First-principles data

r2SCAN+D3(BJ) gives C<sub>6</sub>N<sub>6</sub>O<sub>3</sub> (P2<sub>1</sub>, #4) (P = 4 GPa) an a-axis length of 5.170 Å, a lattice constant b of 7.587 Å, a cell parameter along the c axis of 8.446 Å, a theoretical density of 2.115 g/cc, a mean distance to the closest neighbouring atom of 1.254 Å and a shortest N–neighbor distance in the first coordination shell of 1.150 Å. In the lab, C6N6O3 (P21) shows a = 6.093, b = 7.504, c = 9.297 Å (293 K, on the paper's own axes). HSE06 + SOC predicts that valence-band holes in Ta<sub>2</sub>Zn<sub>3</sub>O<sub>8</sub> (C2/c, #15) has a S (600 K, doping 1e+18 cm⁻³) of 814 μV/K, a S (600 K, doping 1e+19 cm⁻³) of 616 μV/K, a S (600 K, doping 1e+20 cm⁻³) of 417 μV/K and a S (600 K, doping 1e+21 cm⁻³) of 219 μV/K. MS-PBEl predicts that Ru<sub>3</sub>Cr (Pm-3m, #221) (same cell size and shape as CrCo<sub>3</sub>) has a density of states N(E) averaged over approximately E<sub>F</sub> ± 0.2 eV of 0.752 states/eV per atom, a mean Fermi velocity ⟨v<sub>F</sub>⟩ of 5.909 10⁵ m/s and a largest atomic spin magnetic moment of 0.001 μB. DFT (r2SCAN) predicts that amorphous SiO2/HfO2 with an oxide layer of Tb (remark: a learned potential made the glass) has a ΔVt of -0.387 V, a thickness increase of 2.63 Å and a (E − E<sub>crystalline</sub> oxide) per cation of -0.078 eV. DFT (r2SCAN) gives Sr<sub>3</sub>Ga<sub>3</sub>Ge<sub>2</sub>NbO<sub>14</sub> (P321, #150) an in-plane electron effective mass m*<sub>ab</sub> of 1.9 mₑ and an electron effective mass along [001] of 0.47 mₑ. rVV10 gives C4H6N4O3Te2 (P-1) a volume of 12 Å^3/atom. r2SCAN+rVV10 shifted to the HSE06 gap predicts that TlGeCl<sub>3</sub> (P2<sub>1</sub>/m, #11) has a refractive index n<sub>b</sub> at 589 nm of 2.10, a 589 nm refractive index for polarization 24° off the c-axis of 2.11 and an index of refraction at 589 nm along a principal axis tilted 11° from a of 2.17. r2SCAN+rVV10 with HSE06 band edges gives Br on S's site in P2S7 (P21/c) (site 4e at 0.45 0.1 0.62, in the growth that favours it most) a defect formation energy at the valence band maximum (q = +1) of 0.12 eV, a defect formation energy at the valence band maximum (q = 0) of 1.68 eV and a defect formation energy at the valence band maximum (q = -1) of 3.48 eV. DFT (r2SCAN) predicts that In<sub>12</sub>ScSr<sub>3</sub> (P4/mmm, #123) has a plasma frequency ω<sub>p</sub> of 5.34 eV, an rms band velocity at the Fermi level of 7.99 ×10⁵ m/s, a ρ·λ of 14.7 ×10⁻¹⁶ Ω m², a minimum plasma energy ħω_p of 4.97 eV, a max. plasma freq. of 5.52 eV and a product of resistivity and electron mean free path along the most favourable axis of 13.9 ×10⁻¹⁶ Ω m². DFT (r2SCAN) gives a (001)-oriented Ti<sub>3</sub>O surface (Pmma, #51) a work function of 4.2 eV. r2SCAN+rVV10 with HSE06 band edges predicts that Nb<sub>3</sub>Au(110) [Pm-3n] deposited on ZnPtF<sub>6</sub>(01-12) [R-3] (remark: this method failed a lab check: a barrier's change between two metals on one substrate) has a Schottky barrier height for electrons of 1.14 eV and a Schottky barrier height for holes of 3.12 eV. DFT (r2SCAN) gives Ga<sub>3</sub>AgLa<sub>3</sub> (C2/m, #12) a formation energy of -0.6 eV/atom. DFT (r2SCAN) gives Y<sub>3</sub>LaO<sub>6</sub> (C2, #5) a low-frequency dielectric constant of 14. r2SCAN+rVV10 gives TcBaTl<sub>2</sub>I<sub>8</sub> (P-1, #2) an energy above the convex hull of 51 meV atom⁻¹, a cohesive energy E<sub>c</sub> of 2.91 eV/atom, a theoretical density of 5.67 g/cc and an energy of formation including the spin-orbit interaction of -0.772 eV/atom. DFT (r2SCAN) predicts that Pt<sub>4</sub>TaY<sub>2</sub>Si<sub>3</sub> (P-4m2, #115) has an optical reflectivity R at 450 nm of 43 %, an optical reflectivity R at 550 nm of 42 %, an optical reflectivity R at 633 nm of 39 % and an optical reflectivity R at 650 nm of 39 %. DFT (r2SCAN) predicts that SnNiCa (P2<sub>1</sub>/c, #14) has an electronic density of states N(E<sub>F</sub>) with SO coupling of 0.32 per eV per atom. r2SCAN+rVV10 shifted to the HSE06 gap gives PuBi<sub>3</sub>K<sub>3</sub>S<sub>8</sub> (R-3m, #166) a n(E ⊥ c) at 589 nm of 2.87 and a refractive index along the c axis at 589 nm of 2.49. r2SCAN + SOC predicts that valence-band holes in SnSrSe<sub>2</sub> (Cm, #8) (remark: The undoped crystal's own electrons and holes change the coefficient by 10 μV/K or more up to 10¹⁸ per cm³ at 600 K and up to 10¹⁹ at 900 K, and the second set's often at heavier doping and lower temperature too. Those values hang on the gap, and on giving electrons and holes the same relaxation time. r2SCAN usually makes a gap too narrow. HSE06 gives these bands a gap of 0.62 eV) has a S (600 K, doping 1e+18 cm⁻³) of 407 μV/K, a S (600 K, doping 1e+19 cm⁻³) of 231 μV/K and a S (600 K, doping 1e+20 cm⁻³) of 111 μV/K. DFT (r2SCAN) gives Y5ZnSi2 (I4/mcm) a principal component of the electric field gradient at the zinc site of -0.68 ×10²¹ V/m², an EFG asymmetry parameter η at the Zn site of 0.00, a magnitude of e²qQ/h at the Zn site of 2.02 MHz, a highest NQR transition frequency for Zn of 0.605 MHz, a principal component of the electric field gradient at the silicon site of 2.71 ×10²¹ V/m² and an EFG asymmetry parameter η at the Si site of 0.43. DFT (r2SCAN) predicts that Zn<sub>2</sub>Cd<sub>3</sub>MgSe<sub>6</sub> (Cm, #8) (-0.5% (001) biaxial strain) has a volume of 26 Å^3/atom. Boltzmann equation in r2SCAN+U gives MnZrB<sub>2</sub>O<sub>6</sub> (R-3, #148) (temperature: 300) (remark: without scattering by spins) a directionally averaged κ<sub>L</sub> at room temperature (BTE, r2SCAN+U) of 6.73 W/mK, a lattice thermal conductivity along the least conductive direction at room temperature (r2SCAN+U) of 5.60 W/mK and a κ<sub>lat</sub> anisotropy ratio (max/min) at room temperature from BTE calculations using r2SCAN with a Hubbard U correction of 1.32. hybrid DFT (HSE06) gives NiPdCaP<sub>2</sub> (I-4m2, #119) (+2.4% uniaxial strain parallel to [001]) a volume of 16 Å^3/atom. r2SCAN+rVV10 predicts that PaOBrCl (R3m, #160) has a plasma frequency ω<sub>p</sub> of 0.29 eV, an rms band velocity at the Fermi level of 1.46 ×10⁵ m/s, a ρ·λ of 990 ×10⁻¹⁶ Ω m², a minimum plasma energy ħω_p of 0.02 eV, a max. plasma freq. of 0.35 eV and a product of resistivity and electron mean free path along the most favourable axis of 661 ×10⁻¹⁶ Ω m². DFT (r2SCAN) predicts that RhSrAsO<sub>6</sub> (P312, #149) has a volume of 13 Å^3/atom.